First-principles data

Calculations on C on O's site next to Sn on Hf's site in monoclinic HfO2 (space group P21/c) with HSE06 hybrid DFT (remark: the host may rearrange around C_O–Sn_Hf(+6); C_O–Sn_Hf(+6) may not be converged; the host may rearrange around C_O(+6); C_O(+6) may not be converged) yield an E_b for (C_O-Sn_Hf)^6+ from C_O^6+ + Sn_Hf^0 (isolated defects minus complex) of -0.45 eV.
With r2SCAN+rVV10, we obtain for Pm-3m NdB6(111) covered by R-3m HgIn(01-12) a work of separation of 0.942 J/m^2, a shortest distance across the interface of 2.42 Å and a work function of HgIn minus that of NdB6 of -0.0403 eV.
With r2SCAN+rVV10, we obtain for AgAsSe2 (space group R-3) a zz component of the Ag electric-field-gradient tensor in its principal axis system of 4.67 ×10²¹ V/m², an Ag-site field-gradient asymmetry parameter of 0.98, a zz component of the As electric-field-gradient tensor in its principal axis system of -14.2 ×10²¹ V/m², an As-site field-gradient asymmetry parameter of 0.20, an As quadrupolar coupling constant C_Q (absolute value) of 106 MHz and a highest As NQR frequency of 53.6 MHz.
With r2SCAN meta-GGA, we obtain for Pt2GeSb (space group Pmmn) a theoretical density of 12.76 g cm⁻³, a cohesive energy of the solid of 4.86 eV atom⁻¹ and an electronic density of states at the Fermi level N(E_F) of 0.462 per eV per atom.
With r2SCAN meta-GGA, we obtain for Mg2HfSnN4 (space group P2/m) an energy above the convex hull of 82 meV atom⁻¹, a cohesive energy of the solid of 5.03 eV atom⁻¹, a theoretical density of 7.42 g cm⁻³ and a formation energy per atom including spin-orbit coupling of -1.005 eV atom⁻¹.
With r2SCAN+rVV10, we obtain for P63/mmc Hf(0001) on P63/mmc Ru(0001), fit 4 a work of separation of 5.44 J/m^2, a shortest distance across the interface of 2.54 Å and a work function of Hf minus that of Ru of -0.386 eV.
Calculations on La5AgSe8 (space group I-4) with r2SCAN+rVV10 (remark: without LO-TO splitting) yield a top zone-centre optical mode of 179 cm-1.
With Boltzmann equation in the hybrid HSE06, we obtain for half-Heusler TaIrSn (temperature: 300) an average lattice thermal conductivity at 300 K from the Boltzmann transport equation (HSE06) of 23.31 W/m·K, a LTC in the most thermally resistive direction at 300 K from the phonon Boltzmann equation at the HSE06 level of 23.31 W/m·K, a lattice thermal conductivity anisotropy ratio κ_max/κ_min at 300 K (BTE, HSE06) of 1.00, a mean ratio of phonon linewidth to phonon frequency at 300 K from the Boltzmann equation with HSE06 force constants of 0.30 % and a κ_C/(κ_P + κ_C) at 300 K (phonon BTE, HSE06) of 0.00 %.
Calculations on Fe2Ir (space group I4/mmm) (double counting: fixed, bands: r2scan, kelvin: 600) with r2SCAN+DMFT at 600 K with a fixed double counting yield a magnetic-ion share of the DMFT DOS at the gap edge where that share is smaller (0 if gapless or if a wide band sets the gap) of 0.00 % and a DMFT lasting moment m averaged over the Fe sites of 2.26 μ_B.
Calculations on La2CuScTe5 (space group Cmc21) with r2SCAN+rVV10 yield a B_0 of 57 GPa.
Calculations on CaYCuSe2S (space group Cmcm) with r2SCAN meta-GGA yield an effective mass of electrons along the crystallographic a axis of 0.38 mₑ, an electron m* (∥ b) of 1.0 mₑ and an electron effective mass along c of 1.1 mₑ.
With r2SCAN meta-GGA, we obtain for Ba2Ti7O16 (space group R-3) an energy above the convex hull of 146 meV atom⁻¹, a cohesive energy of the solid of 6.53 eV atom⁻¹ and a theoretical density of 5.16 g cm⁻³.
With derived from the RPA on the spins' coupling (on r2SCAN+U's orbitals), we obtain for MgV4O8 (space group Imm2) a ΔE_RPA = E(FM) − E(lowest antiparallel order) of 9.5 meV per magnetic atom.
Calculations on Na2ThAs2 (space group P-3m1) with DFT (PBEsol) yield a static relative permittivity of 22.
With r2SCAN+SOC, we obtain for holes in Ba5SrS6 (space group C2/m) a thermopower S with 1e+18 carriers/cm³ at 300 K of 606 μV/K, a thermopower S with 1e+19 carriers/cm³ at 300 K of 410 μV/K, a thermopower S with 1e+20 carriers/cm³ at 300 K of 232 μV/K and a thermopower S with 1e+21 carriers/cm³ at 300 K of 112 μV/K.
With r2SCAN meta-GGA, we obtain for Y2Ni2Pd (space group Immm) a single-crystal elastic constant C11 of 144 GPa, a single-crystal elastic constant C12 of 107 GPa, a single-crystal elastic constant C13 of 78.7 GPa, a single-crystal elastic constant C22 of 115 GPa, a single-crystal elastic constant C23 of 85.7 GPa and a single-crystal elastic constant C33 of 143 GPa.
Calculations on Li3YBi2 (space group P-3m1) with r2SCAN+SOC (remark: The undoped crystal's own electrons and holes change the coefficient by 10 μV/K or more up to 10²⁰ per cm³ at 300 K, up to 10²⁰ at 600 K and up to 10²⁰ at 900 K, and the second set's often at heavier doping and lower temperature too. Those values, of which some even have their sign reversed, hang on the overlap, and on giving electrons and holes the same relaxation time. r2SCAN can close a real gap. HSE06 gives these bands no gap) yield an undoped electrical conductivity over relaxation time at 300 K of 28 ×10¹⁸ per Ω m s, an undoped electrical conductivity over relaxation time at 600 K of 30 ×10¹⁸ per Ω m s and an undoped electrical conductivity over relaxation time at 900 K of 35 ×10¹⁸ per Ω m s.
Calculations on CoNi3 (space group I4/mmm) with r2SCAN+SOC yield a m_orb(Co) for M ∥ c of 0.082 μ_B and a m_L(Co) with spins along the a direction of 0.071 μ_B.
With HSE06 hybrid DFT, we obtain for Mg2NbN3 (space group C2/m) a calculated band gap of 1.8 eV.
With r2SCAN meta-GGA, we obtain for BaAu3Si2 (space group C2/m) a C_abs/V of a small sphere in water (400–700 nm) of 17 μm²/μm³ and a C_abs/V of a small sphere in water (700–1350 nm) of 5.0 μm²/μm³.
With r2SCAN meta-GGA, we obtain for La4RhSn2 (space group P21/m) a μ_0M of 0.017 T and a spin polarisation P(E_F) of 27 %.
With r2SCAN meta-GGA, we obtain for MgPd4Pt4 (space group I4/mmm) a Pd 4d contribution to N(E_F) in states per eV per Pd atom of 1.00 and a Pt 5d contribution to N(E_F) in states per eV per Pt atom of 1.20.
With r2SCAN+rVV10, we obtain for MgGaAlTeSe3 (space group P1) a single-crystal elastic constant C11 of 55.3 GPa, a single-crystal elastic constant C12 of 25.3 GPa, a single-crystal elastic constant C13 of 33.3 GPa, a single-crystal elastic constant C22 of 55.7 GPa, a single-crystal elastic constant C23 of 32.6 GPa and a single-crystal elastic constant C33 of 53.0 GPa.
With HSE06 hybrid DFT, we obtain for hematite (iron sesquioxide) (at 2.5 gigapascals) (remark: doubtful: the result may owe much to the strain of another method's geometry) a maximum local spin moment of 1.011 μ_B. In the lab, Fe2O3 (R-3c) at ambient pressure shows an ordered moment of 4.6 μB (for Fe).
With r2SCAN meta-GGA, we obtain for SrBaMgPAs (space group Cmc21) a theoretical density of 3.969 g cm⁻³, an average nearest-neighbor distance ⟨d_NN⟩ of 2.837 Å, a cell parameter a of 4.410 Å, a b-axis lattice constant of 16.37 Å, a unit cell dimension c of 8.232 Å and an average distance from Ba to its 9 nearest neighbors of 3.436 Å.
With rVV10, we obtain for Se substituting for Br in WCl3Br (space group C2/m) (1 in 6) a substitution energy E_sub of 1.1 eV.
With DFT (PBEsol), we obtain for Mg2SrS3 (space group P-3m1) a lowest q = 0 optical phonon frequency ν_opt (minus sign if imaginary) of 105.9 cm-1, a ⟨ε_∞⟩ of 5.503, an orientationally averaged refractive index in the long-wavelength limit of 2.346 and a birefringence (n_e − n_o) of 0.024.
Calculations on YScS (space group P3m1) with r2SCAN meta-GGA yield a bare conduction-electron plasma energy E_p of 1.78 eV, a minimum unscreened plasma energy over polarizations of 1.12 eV, a lowest plasmon frequency of 12.35 eV, a solar absorptance α_s (opaque) of 53 %, a T_vis of a 10 nm film of 39 % and an energy width ΔE of the hyperbolic window of 0.00 eV.
Calculations on TaHSe2 (space group R3m) with r2SCAN+rVV10 yield a closest Ta–H contact distance of 1.98 Å, a closest H–Se contact distance of 2.63 Å and a closest Ta–Se contact distance of 2.63 Å.
Calculations on K2Tl3NpO6 (space group C2/m) with r2SCAN meta-GGA yield an occupation n_6d per Np atom of 1.8, a band center ε_6d − E_VBM of occupied Np states of -3.85 eV, an occupation n_5f per Np atom of 3.5, a band center ε_5f − E_VBM of occupied Np states of -2.27 eV, an occupation n_2p per O atom of 4.7 and a band center ε_2p − E_VBM of occupied O states of -2.34 eV.
With HSE06 hybrid DFT, we obtain for a Bi self-interstitial (Bi_i) in Bi3GaS6 (space group Cmc21) a (3+/+) defect level above the top of the valence band of 1.47 eV and a (3+/+) defect level below the bottom of the conduction band of 0.67 eV.
Calculations on Mg on La's site in orthorhombic LaInO3 (space group Pnma) with r2SCAN with HSE06 band edges yield a (0/-) defect level above the top of the valence band of 0.77 eV and a (0/-) defect level below the bottom of the conduction band of 3.54 eV.